First-principles data

compound & space group & case & theory & remark & result & observed \\
\hline
BiMn2O5 & Pbam & - & B3LYP & - & B_0 128 GPa & bulk modulus 138 GPa (synchrotron powder XRD in diamond anvil cell) \\
Pm-3m LaAlO3(110) on Fm-3m Ni(100) & - & - & r²SCAN+rVV10 & an idealized interface; this method failed its lab check & frozen-ion inverse interfacial capacitance -0.3 m²/F; excess equivalent oxide thickness Δt_eq at fixed ionic positions -0.1 Å & - \\
Cr-Ir compound CrIr₃ & P6₃/mmc, hexagonal & - & r2SCAN meta-GGA & - & V/N 13.7 Å3/atom & - \\
BaAgAuGeSe₄ & C2, monoclinic & n-type carriers & r²SCAN + spin-orbit coupling & The undoped crystal's own electrons and holes change the coefficient by 10 μV/K or more up to 10¹⁸ per cm³ at 600 K and up to 10¹⁹ at 900 K, and the second set's often at heavier doping and lower temperature too. Those values hang on the gap, and on giving electrons and holes the same relaxation time. r2SCAN usually makes a gap too narrow. HSE06 gives these bands a gap of 0.81 eV & absolute Seebeck coefficient S(T = 900 K) at doping level N = 1e+18 cm⁻³ -4 μV K⁻¹; absolute Seebeck coefficient S(T = 900 K) at doping level N = 1e+19 cm⁻³ -245 μV K⁻¹; absolute Seebeck coefficient S(T = 900 K) at doping level N = 1e+20 cm⁻³ -207 μV K⁻¹; absolute Seebeck coefficient S(T = 900 K) at doping level N = 1e+21 cm⁻³ -93 μV K⁻¹ & - \\
scandium palladium phosphide Sc₂Pd₈P & Immm, orthorhombic & - & r2SCAN meta-GGA & - & L* 76; CIELAB a* -1; CIELAB b* 1; CIELAB chroma C* 1 & - \\
orthorhombic PbO & - & La substituting for Pb (LaPb), in the growth limit that most favours this defect & r²SCAN+rVV10 with HSE06 band edges & - & energy of formation for net charge +1 with the electron chemical potential at the VBM -0.79 eV; energy of formation for net charge 0 with the electron chemical potential at the VBM 2.17 eV; energy of formation for net charge -1 with the electron chemical potential at the VBM 5.42 eV & - \\
zirconium aluminum telluride Zr₆AlTe₂ & P31m, trigonal & Br substituting for Te (BrTe), 1 out of 6 & DFT (PBEsol) & - & substitution energy E_sub 1.50 eV & - \\
dysprosium nickel germanide DyNiGe₃ & Cmmm, orthorhombic & - & r2SCAN meta-GGA & metallic, and in good metals electrons carry most of the heat & ratio of bulk modulus to shear modulus 1.57; longitudinal sound velocity v_L 4.94 km s⁻¹; S-wave velocity V_S 2.90 km s⁻¹; average sound speed v_avg 3.22 km s⁻¹; Debye temperature (Θ_D) 367 K; minimum lattice thermal conductivity 0.88 W/m-K & - \\
PbGe₂SSe₂ & Imm2, orthorhombic & 2 GPa & HSE06 hybrid DFT & - & strong-absorption edge at α = 10 × 10⁴ cm⁻¹ 1.442 eV; reflectance at 589 nm 51.27 %; index of refraction at 589 nm 5.253; optical extinction coefficient at a wavelength of 589 nm 2.004; index of refraction at 193 nm 1.049; optical extinction coefficient at a wavelength of 193 nm 2.035 & - \\
Cs₂PtBr₂F₄ & I4/mmm, tetragonal & - & r²SCAN+rVV10 & - & nearest-neighbour bond length d(Pt–F) 1.96 Å; nearest-neighbour bond length d(Pt–Br) 2.46 Å; nearest-neighbour bond length d(Cs–F) 3.30 Å & - \\
lanthanum gold antimonide La₂AuSb & P4/mmm, tetragonal & - & HISS+SOC & - & calculated energy band gap 0.00 eV & - \\
Pb₂MnSbO₈ & C2/m, monoclinic & - & r2SCAN meta-GGA & - & ρλ along the worst axis 275 ×10⁻¹⁶ Ω m² & - \\
Se₂S & C2, monoclinic & +1% biaxial strain in (010), no Poisson relaxation & r²SCAN+rVV10 & doubtful: it relaxed to a cell whose proportions differ from the given one's by over 8% & calculated lowest direct band-gap energy E_dir 1.536 eV & - \\
Fm-3m Au(111) on P2/c MgWO4(010) & - & - & r²SCAN+rVV10 & - & minimum interfacial distance 2.75 Å; interface dipole 0.474 eV & - \\
thallium lead neptunium telluride Tl₃Pb₂NpTe₆ & C2/m, monoclinic & - & r²SCAN+rVV10 & - & spontaneous magnetization 0.085 T & - \\
B6P & R-3m & - & r2SCAN meta-GGA & doubtful & harmonic mean of the directional hole effective masses 0.585 m₀ & - \\
Ba7In4Ge9 & Fmm2 & - & r2SCAN meta-GGA & - & Drude plasma frequency 1.48 eV; Fermi velocity v_F (rms) 2.23 ×10⁵ m/s; product of resistivity and mean free path 58.1 ×10⁻¹⁶ Ω m²; minimum unscreened plasma frequency 1.07 eV; largest principal value of ω_p 2.08 eV; ρλ product along the best axis 33.8 ×10⁻¹⁶ Ω m² & - \\
sodium aluminum sulfide NaAlS₂ & R3m, rhombohedral & - & PET-MAD-S 1.6 (machine-learned potential) & - & G_VRH 35.86 GPa; VRH Young's modulus 90.29 GPa; elastic stiffness c11 140.6 GPa; elastic stiffness c12 45.58 GPa; elastic stiffness c13 19.69 GPa; elastic stiffness c33 117.4 GPa & - \\
magnesium gallium hafnium nitride MgGa₂HfN₄ & I4̄2m, tetragonal & - & r2SCAN meta-GGA & - & magnetic moment 0.00 μB per atom & - \\
yttrium scandium sulfide YScS₃ & Pnma, orthorhombic & T = 300 K & r2SCAN meta-GGA & - & phonon thermal conductivity along the a axis 1.3 W/m-K; κ_ph ∥ b 3.9 W/m-K; κ_L,c 1.7 W/m-K & - \\
ZrNbMo2Si2 & Pmn21 & - & DFT (PBEsol) & - & ΔE_f -0.66 eV/atom & - \\
rubidium cerium bismuth telluride Rb₃Ce₂BiTe₆ & C2/m, monoclinic & - & r²SCAN+rVV10 & - & site-projected magnetic moment of Ce 1.04 Bohr magnetons & - \\
Sc-Ru-Ni-Sn compound ScRuNiSn & F4̄3m, cubic & - & WC & - & ΔE_f -0.51 eV/atom & - \\
Fe₂SiO₄ & Pnma, orthorhombic & - & r²SCAN+U & - & antiferromagnetic ordering temperature 37 K; mean-field transition temperature T_MF 59 K; Curie–Weiss temperature -62 K; spin wave (SW) bandwidth W_SW 11 meV; spin-wave velocity along the fastest direction 2.1 km s⁻¹; slowest spin-wave velocity v_sw 1.4 km s⁻¹ & Néel temperature 65 K (fayalite (olivine), approximate value), Curie-Weiss temperature -37 K (fayalite) \\
Zr₆ON₅ & P6₃/mcm, hexagonal & - & r2SCAN meta-GGA & - & density 7.14 g/cm³; decomposition energy ΔE_d (compound minus competing phases) 210 meV/atom; cohesion energy 6.98 eV/atom; total DOS at the Fermi energy 0.38 per eV per atom & - \\
F4̄3m BP(110) on top of Fm3̄m AgCl(110) & - & - & r²SCAN+rVV10 with HSE06 band edges & - & VBM of BP relative to AgCl 1.63 eV; CBM of BP relative to AgCl 1.23 eV & - \\
zirconium zinc germanide ZrZn₂Ge & I4/mmm, tetragonal & - & r2SCAN meta-GGA & - & Drude plasma frequency 4.20 eV; Fermi velocity v_F (rms) 5.86 ×10⁵ m/s; product of resistivity and mean free path 16.7 ×10⁻¹⁶ Ω m²; minimum unscreened plasma frequency 3.50 eV; largest principal value of ω_p 4.51 eV; ρλ product along the best axis 14.3 ×10⁻¹⁶ Ω m² & - \\
Mo2N & I41/amd & - & r2SCAN meta-GGA & - & average atomic basin volume of molybdenum from Bader analysis 13.6 Å³; average atomic basin volume of nitrogen from Bader analysis 8.6 Å³ & - \\
a-SiO₂ & - & Cl substituting for O (ClO) & HSE06 hybrid DFT & this method failed its lab check; a learned potential made the glass; HSE06 spreads holes too much in silica & standard deviation of the (0/-1) trap level above E_V among sites 0.78 eV; standard deviation of the (+1/-1) trap level above E_V among sites 0.34 eV & - \\
SiP2O7 & P21/c & - & r²SCAN shifted to the HSE06 gap & - & direct absorption edge (α = 1 μm⁻¹) 8.74 eV; calculated absorption onset energy minus bandgap 1.24 eV; direct absorption edge (α = 10 μm⁻¹) 9.30 eV; direct absorption coefficient at 589 nm 0.00 per μm; ideal solar cell efficiency η (thickness L = 0.5 μm, direct absorption) 0.0 % & - \\
strontium aluminum arsenide Sr₃Al₂As₄ & C2/c, monoclinic & Al-site vacancy (VAl) & r²SCAN+rVV10 with HSE06 band edges & further charges may be stable & number of unpaired electrons per defect of charge +3 0.00; number of unpaired electrons per defect of charge +1 0.00; number of unpaired electrons per defect of charge -1 0.00; number of unpaired electrons per defect of charge -2 1; number of unpaired electrons per defect of charge -3 0.00 & - \\
Ca₁₀(PO₄)₆Se & P3̄, trigonal & T = 300 K & r2SCAN meta-GGA & - & phonon thermal conductivity in the a direction inside one 100 nm grain 1.1 W/m-K; κ_L along b in a single 100 nm grain 1.1 W/m-K & - \\